[PET-MAD-S 1.6 (machine-learned potential)] monoclinic HfO2 [P21/c], -3.6% uniaxial strain along [100]: mean lattice thermal conductivity at 300 K = 13.12 W/(m K), mean lattice thermal conductivity at 300 K with a single isotope of each element = 13.18 W/(m K) [measured: unstrained HfO2 (monoclinic, P21/c): thermal conductivity = 1.67 W/(m K) (311 K)]
[r²SCAN+U] LaCrO3 [Pnma]: free path beyond which half of the heat is carried at 600 K by the Boltzmann equation in r2SCAN+U = 21.3 nm, share of the heat-carrying phonons' scattering that is by four-phonon collisions at 600 K by the Boltzmann equation in r2SCAN+U = 12.9 %
[BLYP+U] BeSe3Zn2 [#44], at the lattice parameters of BeZn2S3: lowest optical phonon at the zone centre (negative if imaginary) = 63.59 cm⁻¹, mean electronic relative permittivity = 6.555, long-wavelength refractive index (mean over directions) = 2.560 [measured: unstrained BeSe3Zn2 (alloy, F-43m): refractive index = 2.4187 (ellipsometry in the visible)]
[r²SCAN+rVV10] C16H12Br2N4O2 [#2]: energy of formation = -0.04 eV per atom
[HSE] Cd3Pb3S5Se [#1], neutral Cd monovacancy (VCd) (site 2 of 3), 24-atom cell, μ_i = μ_i(pure element) (remark: doubtful: it includes the strain energy of another functional's geometry): defect formation energy = 2.54 eV
[r²SCAN+rVV10 with HSE06 band edges] Amm2 BaTiO3(010) on Pnma MoO3(100): valence offset (film less substrate) = 2.07 eV, conduction offset (film less substrate) = 2.38 eV
[r²SCAN with HSE06 band edges] largely disordered Re3Ca–Al2O3 interface, interfacial oxygen 4.5 nm⁻² (remark: a learned potential made the glass; doubtful): hole barrier = 4.917 eV
[r²SCAN+rVV10] Bi2Ca4Sb [#122]: mean Bader charge (Ca) = 1.37 e, mean Bader charge (Bi) = -1.78 e, mean Bader charge (Sb) = -1.92 e
[r²SCAN] Ca3AgAu4 [P4/mmm] (remark: metallic, and in good metals electrons carry most of the heat): bulk over shear modulus = 3.05, longitudinal sound speed = 3.08 km/s, transverse sound speed = 1.47 km/s, mean sound speed = 1.66 km/s, Debye temperature = 176 K, minimum lattice thermal conductivity = 0.43 W/(m K)
[r²SCAN] AlCa4Sn3 [#25]: volume = 29.9 Å³ per atom
[r²SCAN] BaLaPd4Sn2 [#187], (0001) slab, Pd termination above Sn and, on the other side, Ba termination above Pd: mean surface energy = 0.81 J/m², mean tensile surface stress averaged over directions = 0.0 N/m
[r²SCAN] AuNbPd4 [#12]: resistivity times mean free path along worst axis = 15.3 ×10⁻¹⁶ Ω m²
[HSE] BeCdS2 [#122], S-on-Cd antisite (SCd): transition level above valence band (+1/0) = 0.66 eV, transition level below conduction band (+1/0) = 2.87 eV, transition level above valence band (0/-1) = 2.18 eV, transition level below conduction band (0/-1) = 1.34 eV, transition level above valence band (-1/-2) = 2.39 eV, transition level below conduction band (-1/-2) = 1.13 eV
[r²SCAN] AgGd3S7Si [#173]: net moment = 0.58 μB per atom
[r²SCAN with HSE06 band edges] AsPSiZn [#9], Al substituting for Zn (AlZn), defect formation energy minimized over growth conditions: formation energy with Fermi level in mid gap = 0.35 eV
[HSE] monoclinic Cr5Te8 [C2/m]: calculated band gap = 0.00 eV